Task: estimate the r2SCAN+rVV10 result for C3H5F5N2O2V2 in P21.
Answer: volume per atom 10.2 Å³ per atom
When C3H5F5N2O2V2 (P21) is measured, the volume is 10.64 Å³/atom (93 K, diffraction).

Q: What does r2SCAN+U give for NaNi2(SeO4)2(OH)·H2O in Cm?
A: The volume per atom is 10.5 Å³ per atom.

Q: What does r2SCAN+rVV10 give for Pb3Se4 in C2?
A: The volume per atom is 29.0 Å³ per atom.

Q: What does DFT (r2SCAN) give for Li6CuF12 in R-3?
A: The volume per atom is 9.9 Å³ per atom.

Q: What does DFT (r2SCAN) give for ordered In0.5Al0.5P0.25As0.75 in P-4m2 ((110)-plane biaxial strain: -1%)?
A: The volume per atom is 24.6 Å³ per atom.

Q: What does DFT (r2SCAN) give for LuSe2 in P4/nmm?
A: The volume per atom is 21.9 Å³ per atom.

Task: estimate the DFT (r2SCAN) result for K3Y2BiO6 in C2/m.
Answer: volume per atom 16.4 Å³ per atom

Q: What does DFT (r2SCAN) give for CdHg3Te4 in R3m (at 2 GPa)?
A: The volume per atom is 33.9 Å³ per atom.